First-principles data

* Bi2O2S [No. 164], (0001) biaxial strain, ε = +2%: PET-OMat-S (machine-learned potential) cell volume per atom 19.2 A^3/atom
* Al4Mo3Ge2 [No. 5]: r2SCAN C46 4.4 GPa
* GaInMgSe4 [No. 82], holes in the valence band: r2SCAN + spin-orbit coupling maximum power factor per unit relaxation time (PF/τ) at room temperature 12 ×10¹⁰ W/(m K² s), maximum power factor per unit relaxation time (PF/τ) at 600 K 30 ×10¹⁰ W/(m K² s), maximum power factor per unit relaxation time (PF/τ) at 900 K 41 ×10¹⁰ W/(m K² s)
* Ti4NbO5 [C2/m], spin-orbit: if heavy: isotropic Eliashberg theory in r2SCAN r2SCAN-based isotropic Migdal–Eliashberg critical temperature corrected for spin-orbit interaction where applicable 11.5 K
* half-Heusler SnNiZr: LAK lattice constant a 6.216 Å [measured: a = 6.103 Å (half-Heusler, single crystal, 300 K, X-ray diffraction)]
* Pd5GaAl2 [Pbam]: r2SCAN heat of formation -0.78 eV atom⁻¹
* LuGd7O12 [No. 24]: r2SCAN √⟨u_a²⟩ of O at 298 K 0.078 Å, u_rms(O) along b at 298 K 0.077 Å, rms displacement of O along c at 298 K 0.078 Å
* Li2MnVP4O14 [No. 1]: HSE06 computed Eg^dir 2.18 eV
* AgTa2F12 [No. 2]: HSE06+D3(BJ) heat of formation -2.81 eV atom⁻¹
* Ba2ScIrO6 [Fm-3m]: r2SCAN small-sphere absorption in water over the 400–700 nm range 10 μm²/μm³, small-sphere absorption in water over the 700–1350 nm range 1.3 μm²/μm³
* GaAgCa4 [No. 123]: r2SCAN N_3d(EF) of Ca in states/(eV·Ca atom) 0.71, N_4d(EF) of Ag in states/(eV·Ag atom) 0.038, N_4s(EF) of Ga in states/(eV·Ga atom) 0.031, N_4p(EF) of Ga in states/(eV·Ga atom) 0.66
* Ga2AuBaSi [No. 44]: r2SCAN mean Bader atomic volume of barium 24.9 Å^3, mean Bader atomic volume of gold 25.5 Å^3, mean Bader atomic volume of gallium 18.9 Å^3, mean Bader atomic volume of silicon 20.8 Å^3
* Ti2K6OS6 [No. 14]: r2SCAN+rVV10 cell volume per atom 28.2 A^3/atom [measured: volume = 28.64 Å³/atom (diffraction)]
* La6Sb5Se [C2/m]: r2SCAN+rVV10 electric field gradient Vzz at Se 0.16 ×10²¹ V/m², electric field gradient asymmetry η at the selenium nucleus 0.84
* Hf4TiTa2C6O2 [P-3m1]: r2SCAN mass density 11.14 g/cm³, cohesive energy (E_coh) 7.94 eV atom⁻¹, DOS at the Fermi level 0.15 per eV per atom
* MgTiPt2 [P4/mmm], (001) surface: r2SCAN vacuum work function 3.64 eV
* AuSr2N [No. 166]: r2SCAN max. phonon frequency 428 1/cm, frequency of the highest longitudinal optical (LO) mode at the Γ point 426 1/cm, phonon band center 153 1/cm, first-moment Debye temperature 293 K, width of the largest phonon bandgap 56 1/cm, zero-point energy correction 28.4 meV/atom
* Ag3Mn(IO3)6 [P-1]: r2SCAN magnetic moment 0.14 Bohr magnetons per atom
* Tl2HgUBr6 [P1]: HSE06 computed Eg^dir 2.80 eV
* Rh2NiB2 [No. 15]: r2SCAN ⟨q_Bader⟩(Ni) 0.09 e, ⟨q_Bader⟩(Rh) -0.05 e, ⟨q_Bader⟩(B) 0.00 e
* Zn4CdSe5 [No. 119], holes in the valence band: r2SCAN + spin-orbit coupling Seebeck coefficient α for a doping density of 1e+18/cm³ at room temperature 488 μV K⁻¹, Seebeck coefficient α for a doping density of 1e+19/cm³ at room temperature 298 μV K⁻¹, Seebeck coefficient α for a doping density of 1e+20/cm³ at room temperature 136 μV K⁻¹, Seebeck coefficient α for a doping density of 1e+21/cm³ at room temperature 38 μV K⁻¹
* iron tetraboride/germanium (111) stack: r2SCAN with HSE06 band edges (remark: this method failed its lab check) Schottky barrier Φn 0.63 eV, Schottky barrier Φp 0.03 eV
* Tl3CrSe3 [P21/m]: r2SCAN+rVV10 shifted to the HSE06 gap n∞ 3.53, optical permittivity ε_opt 12.4, refractive index at 589 nm 4.18, birefringence Δn at long wavelengths 0.114, birefringence (λ = 589 nm) 0.357, threshold energy for direct absorption of 1 per micrometer 1.26 eV
* Cd2OS(110) surface [No. 36], t_film = 10.5 Å: r2SCAN (remark: doubtful: the cells may differ in a second way, such as a distortion that only some of them made, so their differences needn't come from the stated change) surface energy σ 0.66 J/m²
* MoO3 [No. 63], holes in the valence band: r2SCAN + spin-orbit coupling Seebeck coefficient α for a doping density of 1e+18/cm³ at room temperature 726 μV K⁻¹, Seebeck coefficient α for a doping density of 1e+19/cm³ at room temperature 528 μV K⁻¹, Seebeck coefficient α for a doping density of 1e+20/cm³ at room temperature 330 μV K⁻¹, Seebeck coefficient α for a doping density of 1e+21/cm³ at room temperature 136 μV K⁻¹
* AlZn2Pt5Si7 [No. 160]: r2SCAN magnetic moment 0.00 Bohr magnetons per atom
* Cr4Nb5 [No. 139], lattice fixed to that of V5Cr4: r2SCAN density of states within about 0.2 eV of the Fermi energy 0.555 states/eV per atom
* InScLa2O6 [No. 14], holes in the valence band: HSE06 + spin-orbit coupling Seebeck coefficient α for a doping density of 1e+18/cm³ at room temperature 521 μV K⁻¹, Seebeck coefficient α for a doping density of 1e+19/cm³ at room temperature 326 μV K⁻¹, Seebeck coefficient α for a doping density of 1e+20/cm³ at room temperature 156 μV K⁻¹
* Zn2Hg2OF6 [No. 227], 300 K: r2SCAN 50% thermal conductivity accumulation frequency at 100 nm grain size 48 1/cm, 90% thermal conductivity accumulation frequency at 100 nm grain size 256 1/cm
* PtMgBaGe2 [No. 119]: SevenNet-0 (machine-learned potential) stiffness matrix element C11 96.37 GPa, stiffness matrix element C12 47.90 GPa, stiffness matrix element C13 57.29 GPa, stiffness matrix element C33 97.72 GPa, stiffness matrix element C44 -15.06 GPa
* Cd2TlF5 [No. 63]: r2SCAN energy above the hull (EAH) 48 meV/atom, cohesive energy (E_coh) 3.38 eV atom⁻¹, mass density 6.26 g/cm³, formation energy with SOC -2.274 eV atom⁻¹
* B4PAsSb2 [No. 38]: PBEsol lowest zone-center optical phonon frequency (negative if imaginary) 94.33 1/cm